{"formula": "ScInAu2Se3S", "sg": "P1", "xc": "PBEsol", "remark": "doubtful", "static dielectric constant": 20.5}
{"formula": "AgLi2Sb", "sg": "F-43m", "xc": "r2SCAN", "static dielectric constant": 28.2}
{"formula": "FeSrF4", "sg": "I4/mcm", "xc": "r2SCAN+U and HSE06", "static dielectric constant": 10.5}
{"formula": "strontium thioaluminate", "sg": "Fddd", "xc": "r2SCANh", "static dielectric constant": 7.7}
{"formula": "K7TaS6O24", "sg": "R-3", "xc": "r2SCAN", "static dielectric constant": 7.0}
{"formula": "PbLa2SnO6", "sg": "R3", "xc": "PBEsol", "static dielectric constant": 22.3}
{"formula": "A-type Pr2O3", "sg": "P-3m1", "experimental value": "static permittivity 14.9 (hexagonal, bulk value)", "xc": "r2SCAN", "static dielectric constant": 20.8}
{"formula": "iodosyl sulfate", "sg": "C2/c", "xc": "r2SCAN and r2SCAN+rVV10", "static dielectric constant": 26.7}
{"formula": "magnesium tungsten oxide", "sg": "I41/a", "experimental value": "MgWO4 (P2/c): static permittivity 18 (298 K, eps22 component, 5-500 kHz)", "xc": "PBEsol", "static dielectric constant": 21.7}
{"formula": "Ag2SrSe2", "sg": "P-3m1", "xc": "r2SCAN and r2SCAN+rVV10", "static dielectric constant": 13.2}
{"formula": "barium acetylide", "sg": "C2/m", "xc": "PBEsol", "static dielectric constant": 11.0}
{"formula": "sodium hydrogen fluoride", "sg": "R-3m", "xc": "r2SCAN", "static dielectric constant": 5.1}
{"formula": "Mg2SrAs2", "sg": "P-3m1", "xc": "r2SCAN and r2SCAN+rVV10", "static dielectric constant": 13.0}
{"formula": "Al4AsSb3", "sg": "P-4m2", "xc": "PBEsol", "remark": "doubtful", "static dielectric constant": 13.4}
{"formula": "Fe4BaO7", "sg": "P63/m", "xc": "r2SCAN+U and HSE06", "static dielectric constant": 14.5}
{"formula": "Ta3LuO9", "sg": "Pnma", "xc": "r2SCAN", "static dielectric constant": 39.6}
{"formula": "SmAlO3", "sg": "Pnma", "experimental value": "static permittivity 20 (perovskite, ceramic, at microwave frequency)", "xc": "PBE0", "static dielectric constant": 18.6}
{"formula": "YLiSe2", "sg": "P3m1", "xc": "PBEsol", "static dielectric constant": 12.7}
{"formula": "strontium indate", "sg": "Pnma", "experimental value": "static permittivity 12.3 (polycrystal, 96.5% dense, microwave dielectric measurement)", "xc": "r2SCAN", "static dielectric constant": 13.3}
{"formula": "Sr2SiF8", "sg": "C2/m", "xc": "r2SCAN", "static dielectric constant": 5.9}
{"formula": "Ba2GeO4", "sg": "Ama2", "xc": "PBEsol", "static dielectric constant": 17.6}
{"formula": "RbYTe2O6", "sg": "Pnma", "xc": "r2SCAN", "static dielectric constant": 8.8}
{"formula": "Ta2FeF12", "sg": "P-1", "xc": "r2SCAN+U+rVV10 and HSE06", "static dielectric constant": 5.6}
{"formula": "FeAs2", "sg": "Pnnm", "xc": "r2SCAN", "static dielectric constant": 35.2}